Simulation summary

Compound & Symmetry & Case & experiment & Functional & Remark & Result \\
\hline
Gd4Mg2Ni2Ag & Cmmm & - & - & DFT (r2SCAN) & - & largest atomic magnetic moment 7.20 Bohr magnetons; J$_s$ 1.63 T; absolute DOS spin polarization at E$_F$ 17 %; energetic preference for ferromagnetism over the lowest-lying alternative ordering 0.1 meV per magnetic atom \\
AgSbO$_3$ & P$\bar{3}$1c & - & AgSbO3 (Fd-3m): volume 13.44 Å³/atom (298 K, diffraction) & r2SCAN+rVV10 & - & volume per atom 14 Å³/atom \\
Mn$_2$Ni$_4$SnSb & R$\bar{3}$m & - & - & DFT (r2SCAN) & - & calculated density 8.89 g/cm^3; energy relative to competing phases 72 meV atom⁻¹; cohesion energy 4.08 eV/atom; density of states at the Fermi level 0.48 per eV per atom \\
MnRhP & Pnma & - & MnRhP (P-62m): saturation moment per atom 1.067 μB (single crystal, 2 K, SQUID magnetometry) & DFT-PBE & - & net spin moment 1.0 μB/atom \\
double perovskite Ca$_2$FeSbO$_6$ & - & - & - & DFT (r2SCAN) & - & calculated density 5.04 g/cm^3; energy relative to competing phases -7 meV atom⁻¹; cohesion energy 5.24 eV/atom \\
CoCrO(PO4) & Imma & - & - & r2SCAN+U & - & volume per atom 11 Å³/atom \\
MgCN$_2$ & R$\bar{3}$m & - & - & r2SCAN+rVV10 & - & net spin moment 0.0 μB/atom \\
LiLuO$_2$ & Fd$\bar{3}$m & - & - & hybrid DFT (HSE06) & - & volume per atom 12 Å³/atom \\
Li$_2$Pb$_2$O$_5$ & P2$_1$/m & - & - & DFT (r2SCAN) & - & formation enthalpy -1.3 eV/atom \\
TaO$_2$(ClO$_2$) & P2$_1$ & - & - & r2SCAN+rVV10 & - & net spin moment 0.0 μB/atom \\
PbS (11$\bar{2}$0) & P6$_3$mc & 4.1 Å film & PbS (Fm-3m): surface electron affinity 4.6 eV (300 K) & HSE06@PBE & - & conduction band minimum below the vacuum level 2.9 eV \\
WS$_2$ doped to 10^18 cm⁻³ with niobium and grown at 900 °C with the anion chemical potential a fraction 0.65 of the way from the anion-poor to the anion-rich limit & - & - & - & VASP (PBEsol) & - & decimal logarithm of the hole number density per cubic centimetre 17.55; supersaturation (μ − μ$_{sat}$) -1.22 eV \\
RbNaF$_2$ & P4/nmm & - & - & r2SCAN+rVV10 & - & calculated density 3.48 g/cm^3; energy relative to competing phases 49 meV atom⁻¹; cohesion energy 3.83 eV/atom \\
Li2CP2 & I4/mmm & - & - & DFT-PBEsol & doubtful & harmonic mean of the directional hole effective masses 0.289 m_0 \\
C14 ZrOs$_2$ & - & - & a = 5.18, c = 8.51 Å (C14) & DFT (r2SCAN) & - & a-axis lattice constant 5.199 angstrom; cell parameter along the c axis 8.583 angstrom; calculated density 15.59 g/cm^3; average nearest-neighbor distance 2.708 angstrom; shortest interatomic distance d$_{min}$ 2.508 angstrom \\
LiZr$_2$N$_3$ & Immm & - & - & DFT (r2SCAN) & - & electron Fröhlich coupling constant α 0.81; large-polaron binding energy E$_p$ (electrons) 65.0 meV; dimensionless Fröhlich parameter α (holes) 1.01; large hole polaron binding energy 80.1 meV; mean longitudinal optical phonon energy ħω_LO 79 meV \\
TiNb2Cd & F-43m & - & - & DFT-PBEsol & - & logarithmically averaged phonon energy ħω_log 14.3 meV; defect-free London length λ$_L$ 66 nm; clean-limit coherence length 44 nm; Fermi-surface variation of the superconducting energy gap Δ 28 %; λ⟨ω²⟩ 235 meV²; J$_d$ (clean limit) 53 MA/cm² \\
BaAuP & P6$_3$/mmc & - & - & DFT (r2SCAN) & - & modulus of elasticity in shear 38 GPa; Young modulus 94 GPa \\
W$_3$MoS$_8$ & Imm2 & antimony atom occupying a molybdenum lattice site, 1 in 4 & - & HSEsol & doubtful & M$_{tot}$ per cell 0.000 Bohr magnetons; maximum local spin moment 0.000 Bohr magnetons \\
Zr$_3$Tc$_2$Zn & P$\bar{3}$m1 & wavelength: 633, thickness: 10 & - & PBE, for the best-conducting or the mean polarisation & - & E$_{pl}$ of the lowest plasmon mode (best-conducting or average polarization) 14.25 eV \\
ThRh$_2$Si$_2$ & I4/mmm & - & - & DFT (r2SCAN) & - & net spin moment 0.0 μB/atom \\
Hf2TiS6 & C2/m & sheet, 2 layers & - & PET-OMAD-S+D3(BJ) (machine-learned potential) & - & energy of cleavage 0.7 J/m^2 \\
HfTa$_3$N$_6$ & C2/m & wavelength: 633, thickness: 10 & - & DFT-PBE & - & b* (yellowness/blueness) 1; CIELAB chroma C*$_{ab}$ 4; solar absorptance α$_s$ (flat surface) 63 %; VLT of a 10 nm film 38 %; width of the spectral range with hyperbolic behavior 0.00 eV \\
RbScO$_2$ & P6$_3$/mmc & - & - & hybrid DFT (HSE06) & - & calculated minimum direct energy gap 5.56 eV \\